Simulation summary

Measurements on BeSe (F-43m) find a bulk modulus of 92.2 GPa (zinc blende (B3), powder, 300 K). PBEsol, Reuss's bound at 300 K predicts that zinc-blende BeSe (space group F-43m) has a Reuss bulk modulus at 300 K by PBEsol of 77 GPa. PBEsol, Reuss's bound at 300 K gives ScNbGaC (space group P63mc) a Reuss bulk modulus at 300 K by PBEsol of 135 GPa. PBEsol, Reuss's bound at 300 K predicts that Mo5Ge3C (space group P63/mcm) has a Reuss bulk modulus at 300 K by PBEsol of 222.4 GPa. PBEsol, Reuss's bound at 300 K predicts that ZrSb (space group P2_13, #198) has a Reuss bulk modulus at 300 K by PBEsol of 111 GPa. PBEsol, Reuss's bound at 300 K predicts that HoCd (space group Pm-3m, #221) has a Reuss bulk modulus at 300 K by PBEsol of 63 GPa. PBEsol, Reuss's bound at 300 K gives Nd3Bi7 (space group Cmmm) a Reuss bulk modulus at 300 K by PBEsol of 55 GPa. PBEsol, Reuss's bound at 300 K predicts that SrSiF6 (space group R-3m, #166) has a Reuss bulk modulus at 300 K by PBEsol of 53 GPa. PBEsol, Reuss's bound at 300 K predicts that KAcPoTe (space group P-6m2, #187) has a Reuss bulk modulus at 300 K by PBEsol of 21 GPa. PBEsol, Reuss's bound at 300 K gives antiperovskite Ho3AlC a Reuss bulk modulus at 300 K by PBEsol of 84 GPa. PBEsol, Reuss's bound at 300 K gives NdScNiAs2 (space group P63mc) a Reuss bulk modulus at 300 K by PBEsol of 102 GPa. PBEsol, Reuss's bound at 300 K gives PrZn2 (space group Imma) a Reuss bulk modulus at 300 K by PBEsol of 57.7 GPa. PBEsol, Reuss's bound at 300 K gives TbAg2Si2 (space group I4/mmm, #139) a Reuss bulk modulus at 300 K by PBEsol of 108 GPa. PBEsol, Reuss's bound at 300 K gives LiCu3Zn2 (space group P-3m1, #164) a Reuss bulk modulus at 300 K by PBEsol of 100 GPa. PBEsol, Reuss's bound at 300 K gives Y4H5 (space group P-42m, #111) a Reuss bulk modulus at 300 K by PBEsol of 63 GPa. PBEsol, Reuss's bound at 300 K predicts that TiTc2Al (space group Fm-3m) has a Reuss bulk modulus at 300 K by PBEsol of 204 GPa. PBEsol, Reuss's bound at 300 K predicts that CaLaRu4Si4 (space group P4/mmm, #123) has a Reuss bulk modulus at 300 K by PBEsol of 123.3 GPa.